Calculated properties

crystal  symmetry  system  theory  atomic volume [Å³/atom]  experiment
Cu$_{3}$(BO$_{3}$)$_{2}$ (copper orthoborate)  P6/m, no. 175  -  r2SCAN+U  17  Cu3(BO3)2 (P-1): volume 10.25 Å³/atom (diffraction)
Ba2 Ca1 Nb1 O6  C2/m, no. 12  -  GGA-PBEsol  15  -
Cr1 N4 Si2  Fd-3m, no. 227  -  r2SCAN meta-GGA  9  -
Ir5 Ni1  Amm2, no. 38  -  MACE-MPA-0 (machine-learned potential)  14  -
O1 Sc6 Se3 Te2  C2/m, no. 12  -  HSE12s  20  -
Ca1 Ge1 H1 Na1 O4  P2$_{1}$, no. 4  -  r2SCAN meta-GGA  12  -
Bi1 Li1 Sr4 Te3  Pnma, no. 62  -  r2SCAN+rVV10  35  -
Ru1 Y1  P6$_{3}$/mmc, no. 194  -  HSE06 hybrid DFT  23  -
C20H23N3O7  P1  -  r2SCAN+rVV10  9  -
Cs3Li3Sb2  R-3m  -  HSE06 hybrid DFT  40  -
Cr1 V3  R-3m, no. 166  -  r2SCAN meta-GGA  13  -
Ge1 Hf2 N4  I-42d, no. 122  +2.4% [001] uniaxial strain  DFT-LDA  12  -
In2 Pd8 Se1  Immm, no. 71  -  r2SCAN meta-GGA  16  -
Mg1 Ru5 Si4  P4/mmm, no. 123  -  r2SCAN meta-GGA  13  -
InAl2B28  P1  -  r2SCAN meta-GGA  8  -
Ti$_{2}$O$_{3}$ (titanium(III) oxide)  C2/c, no. 15  -  r2SCAN+U  11  Ti2O3 (R-3c): volume 10.44 Å³/atom (diffraction)